Calculated properties

Compound & Space group & System & Functional & Volume [Å³/atom] & observed \\
\hline
V2AlC & R3m & - & r²SCAN & 11.8 & - \\
tetragonal CoSiTa4 & I422 & - & GGA-PBEsol & 15.5 & - \\
ZrTiO4 & P-421m & +2% uniaxial strain along [001] & DFT-LDA & 11.3 & - \\
orthorhombic As3CuGe2 & Imm2 & - & HSE & 22.1 & - \\
Rh4CuAl5 & P4/mmm & -1.2% biaxial strain in the (001) plane & r²SCAN & 13.0 & - \\
BI3 & P63/m & at 8 GPa & rev-vdW-DF2 & 26.7 & - \\
B2 PdCu & Pm-3m & at 8 GPa & r²SCAN & 12.7 & PdCu (Pm-3m) at ambient pressure: volume 13.34 Å³/atom (diffraction) \\
triclinic silica & P1 & - & HSE & 17.1 & volume 14.74 Å³/atom (diffraction) \\